Computed values

| formula | symmetry | method | result | measured |
|---|---|---|---|---|
| Rh₃Ir₂ | P2₁/m, #11 | r2SCAN | energy above hull 3 meV/atom; cohesive energy 6.14 eV/atom; states at Fermi level 1.10 per eV per atom; unenhanced Sommerfeld coefficient 13.00 mJ/(mol K²); density 16.56 g/cm³; formation energy with spin-orbit coupling -0.033 eV/atom | - |
| NiPtCuAl₅ | P4mm, #99 | PBEsol+DMFT | electronic heat capacity coefficient γ 6.184 mJ/(mol K²) | - |
| Sc2NbZn | P4/mmm | PBEsol+DMFT | electronic heat capacity coefficient γ 9.760 mJ/(mol K²) | - |
| tantalum(IV) selenide (TaSe2) | R3̄m, #166 | r2SCAN+rVV10 | cohesive energy 5.49 eV/atom; states at Fermi level 0.54 per eV per atom; unenhanced Sommerfeld coefficient 3.84 mJ/(mol K²); density 8.33 g/cm³; formation energy with spin-orbit coupling -0.901 eV/atom | density 8.593 g/cm³ (CdCl2 type, powder, X-ray density); TaSe2 (P63/mmc): Sommerfeld coefficient 4.5 mJ/(mol K²) (with the Fermi surface partly gapped by charge-density waves, from the heat capacity) |